DFT results

compound  symmetry  system  functional  remark  result  expt.
Na2B2Se7  #15  -  r²SCAN  -  energy above hull 0.0 meV/atom; cohesive energy 3.44 eV/atom; density 3.90 g/cm³  -
Tl3CeSb2S6  C2/m  -  r2SCAN+rVV10  -  sizes of spin moments (with spin-orbit coupling, Ce) 0.95 μB; net spin moment (with spin-orbit coupling) 0.98 μB per formula unit  -
GeNTe  C2/m  (001) surface, ending in N over N, from the bulk band edges  r2SCAN+rVV10  -  surface ionization energy 4.0 eV  -
TiRe contact on InAlAs2(001)  -  -  r2SCAN with HSE06 band edges  this method failed its lab check  electron barrier 0.52 eV; hole barrier 0.84 eV  -
CaYBiSe4  P2/m  -  r2SCAN+rVV10  -  elastic constant (C46) 8.4 GPa  -
sodium thallium indium oxide (Na4TlIn3O8)  #166  calculated at 600 K  r²SCAN  -  lattice thermal conductivity within one 100 nm grain (a) 2.9 W/(m K); lattice thermal conductivity within one 100 nm grain (b) 2.9 W/(m K); lattice thermal conductivity within one 100 nm grain (c) 1.4 W/(m K)  -
magnesium cadmium sulfide (MgCdS2)  #156  -  HSE  -  density 3.461 g/cm³; mean distance to the nearest neighbour 2.479 Å; lattice constant a 4.098 Å; lattice constant c 6.626 Å; mean distance from the Cd site to its 4 nearest neighbours 2.534 Å  -
P63/mmc NiSb(10-10) on Cmcm CrB(111)  -  -  r2SCAN+rVV10  -  work of separation 1.78 J/m²; shortest distance across 1.95 Å; contact potential -0.36 eV  -
palladium tin arsenide (Pd5SnAs)  #123  (112) facet, top layer 2 Pd, then PdSnAs  r²SCAN  -  work function 4.8 eV  -
calcite-type aluminum orthoborate  -  calculated at 600 K  r²SCAN  -  lattice thermal conductivity 19 W/(m K); isotopically pure lattice thermal conductivity 19 W/(m K); lattice thermal conductivity in 100 nm grains 16 W/(m K); lattice thermal diffusivity 4.5 mm²/s; isochoric heat capacity 4.29 MJ/(m³ K); heat capacity weighted anharmonic linewidth percent of frequency 1.4  -
LaTi(PO4)2  #5  calculated at 600 K  r2SCAN+U  -  frequency below which heat is carried (50%) 68 cm-1; frequency below which heat is carried (90%) 440 cm-1  -
cesium copper niobium telluride (Cs2CuNbTe4)  #70  -  HSE  -  calculated least direct gap 1.76 eV; calculated band gap with spin-orbit coupling 1.34 eV  -
SnSbTeSe2  #11  Sb-121 Mossbauer data  r2SCAN+rVV10  -  isomer shift against InSb (Sb) -5.98 mm/s; quadrupole coupling (Sb) -0.93 mm/s; field gradient Vzz (Sb) 2.13 ×10²¹ V/m²; field gradient's asymmetry (Sb) 0.16  -
cubic Laves phase CaPt2  -  with the lattice vectors of CaRh2  r2SCAN+rVV10  -  density of states within about 0.2 eV of the Fermi level 0.671 states/eV per atom  -
Y3Ga3Cr2O12  Ia-3d  -  r2SCAN+U  -  energy above hull 0.0 meV/atom; density 5.53 g/cm³  -
lanthanum rhodium indium silicide (La2Rh5InSi2)  #127  -  r²SCAN  -  interband ε2 (3 eV) 12; interband ε2 (5 eV) 10  -
strontium copper arsenide (SrCuAs)  #194  -  r2SCAN shifted to the HSE06 gap  -  refractive index at 589 nm (across c) 4.63; refractive index at 589 nm (along c) 3.80  -
Ti-Co-In compound TiCo4In  #216  -  r²SCAN  -  interband ε2 (3 eV) 17; interband ε2 (5 eV) 7.2  -
CsH(111) (Fm-3m) with a GeSe(100) (Pnma) overlayer  -  -  r2SCAN+rVV10 with HSE06 band edges  -  valence offset (film less substrate) -0.90 eV; conduction offset (film less substrate) -2.79 eV  -
K3Pu2SbTe6  C2/m  -  HSE  -  calculated band gap 2.0 eV  -
V2Sn3S3Se7  P3m1  on the lattice of V2Pt3S3Se7  PBEsol+DMFT  -  largest lasting moment of a d shell in the paramagnet 1.485 μB; largest instantaneous moment of a d shell 2.161 μB; mass enhancement of the quasiparticles 2.306  -
Rh-Zn compound Rh3Zn  #44  -  DFT-LDA  -  energy of formation -0.2 eV per atom  -
zinc-blende gallium arsenide  -  -  GGA-PBEsol  without LO-TO splitting  top optical phonon 262 cm⁻¹  highest zone-centre phonon 268.2 cm⁻¹ (far-infrared ellipsometry)
rubidium copper tantalum telluride (RbCu2TaTe4)  #40  temperature: 300, bands: hse06, carriers: electrons, doping: 19  strained cells' levels (r2SCAN, without spin-orbit coupling)  -  electrons' deformation potential 0.9 eV  -
ZrNb3SiS4  #140  spin-restricted  r²SCAN  -  volume 32 Å³ per atom  -
samarium uranium selenide (Sm2USe5)  #62  -  r2SCAN+rVV10  -  electron mass (along b) 0.98 m_e; electron mass (along a) 1.7 m_e; electron mass (along c) 2.3 m_e  -
scheelite-type lutetium orthovanadate  -  calculated at 600 K  r²SCAN  -  median free path (heat carriers) 14 nm; median speed (heat carriers) 2.9 km/s; median lifetime (heat carriers) 3.6 ps  -
Pt4Ni5  I4/mmm  +1.6% biaxial strain in the (001) plane, other dimensions held  r²SCAN  -  density of states within about 0.2 eV of the Fermi level 1.197 states/eV per atom; spin polarisation near the Fermi level -72.36 %; largest spin moment on one atom 0.947 μB  -
Sc2AsSe  #59  -  r²SCAN  -  interband ε2 (0.5 eV) 34; interband ε2 (0.75 eV) 6.8; interband ε2 (1 eV) 3.1; interband ε2 (1.25 eV) 2.3; interband ε2 (1.5 eV) 2.3; interband ε2 (2 eV) 4.7  -
V-Mo-Pt compound VMoPt4  #123  -  r²SCAN  -  nearest neighbours (V–Pt) 2.68 Å; nearest neighbours (Mo–Pt) 2.74 Å  -
zirconium tin carbide (Zr4SnC3)  #194  -  r²SCAN  -  mean interband ε2 from 800 to 2500 nm 26  -
Mo3Ga(111) (Pm-3n) on a BaMg2As2(0001) (P-3m1) substrate  -  -  r2SCAN+rVV10 with HSE06 band edges  this method failed a lab check: a barrier's change between two metals on one substrate  electron barrier 0.522 eV; hole barrier 1.05 eV  -